Formula & Space group & Case & Theory & Remark & Result & experimental value \\
\hline
amorphous IGZO (Zn:In:Ga = 44:30:26) & - & - & r²SCAN+rVV10 & a learned potential made the glass & harmonic lattice specific heat C$_V$ at 100 K 0.201 J g⁻¹ K⁻¹; harmonic lattice specific heat C$_V$ at 150 K 0.289 J g⁻¹ K⁻¹; harmonic lattice specific heat C$_V$ at 200 K 0.356 J g⁻¹ K⁻¹; harmonic lattice specific heat C$_V$ at 250 K 0.405 J g⁻¹ K⁻¹; harmonic lattice specific heat C$_V$ at 300 K 0.439 J g⁻¹ K⁻¹; harmonic lattice specific heat C$_V$ at 400 K 0.483 J g⁻¹ K⁻¹ & - \\
Sr$_4$GeTeI$_2$ & P2/m, #10 & under uniaxial strain of -1.5% in the [100] direction & PET-OMAD-S (machine-learned potential) & - & volume 36.9 Å3/atom & - \\
W$_{17}$O$_{47}$ & P2/m, #10 & - & r²SCAN+U & - & volume 13.6 Å3/atom & volume 13.41 Å³/atom (diffraction) \\
In8BiAs7 & F-43m & - & r2SCAN & without scattering by electrons; metallic, and in good metals electrons carry most of the heat; the lattice part leaves out scattering by electrons, so may be too high & κ$_L$ along a at 300 K (BTE, r2SCAN) 8.74 W m-1 K-1; b-axis κ$_l$ at T = 300 K obtained by solving the BTE with the r²SCAN functional 8.74 W m-1 K-1; r2SCAN BTE lattice thermal conductivity along c at 300 K 8.74 W m-1 K-1; isotropic average of the lattice thermal conductivity tensor at 300 K without isotopic disorder (phonon Boltzmann equation, r2SCAN meta-GGA) 8.75 W m-1 K-1; lattice contribution to the thermal conductivity at 300 K, maximized over direction (Boltzmann equation, r2SCAN functional) 8.74 W m-1 K-1 & - \\
Ca(O$_2$)$_2$ & P2/m, #10 & - & r²SCAN+rVV10 & - & stiffness coefficient c$_{11}$ 166 GPa; stiffness coefficient c$_{12}$ 47.9 GPa; stiffness coefficient c$_{13}$ 12.9 GPa; stiffness coefficient c$_{22}$ 149 GPa; stiffness coefficient c$_{23}$ 7.8 GPa; stiffness coefficient c$_{33}$ 31.2 GPa & - \\
Ca$_2$MnPd$_3$As$_4$ & P$\bar{4}$m2, #115 & - & r2SCAN & - & formation energy -0.79 eV/atom & - \\
MgHgZn2Se4 & P-4m2 & -1.5% biaxial strain in the (001) plane & r2SCAN & - & lowest optical phonon frequency at Γ (imaginary shown as negative) 24.48 cm-1 & - \\
LiAgAl$_2$Se$_4$ & I$\bar{4}$, #82 & lead at the aluminum position (PbAl) (site 2 of 2), substitution level 1/8 & r2SCAN & - & lattice constant a 5.969 Å; c 11.09 Å; avg. dopant–NN distance (4 neighbors) 2.778 Å; per-atom volume change ΔV/V$_0$ 3.327 % & - \\
Tl$_3$CaPu$_2$S$_6$ & C2/m, #12 & - & r²SCAN+rVV10 & - & formation energy -1.50 eV/atom & - \\
CsPbNpCl$_6$ & Imma, #74 & - & r²SCAN+U & - & energy above the convex hull 107 meV per atom; density 3.45 g/cm^3 & - \\
C$_{12}$H$_8$Br$_2$N$_4$Ni & Pnnm, #58 & - & r²SCAN+rVV10 & - & pressure derivative of the band gap -214 meV/GPa; calculated bandgap volume deformation potential α$_V$ 2.52 eV; calculated volume deformation potential of the minimum direct band gap 1.80 eV; logarithmic volume derivative of the magnetic moment 0.01; K 11.8 GPa & - \\
Ca$_8$Ga$_2$Sn & C2/m, #12 & - & r2SCAN & - & calculated E$_{gap}$ 0.00 eV & - \\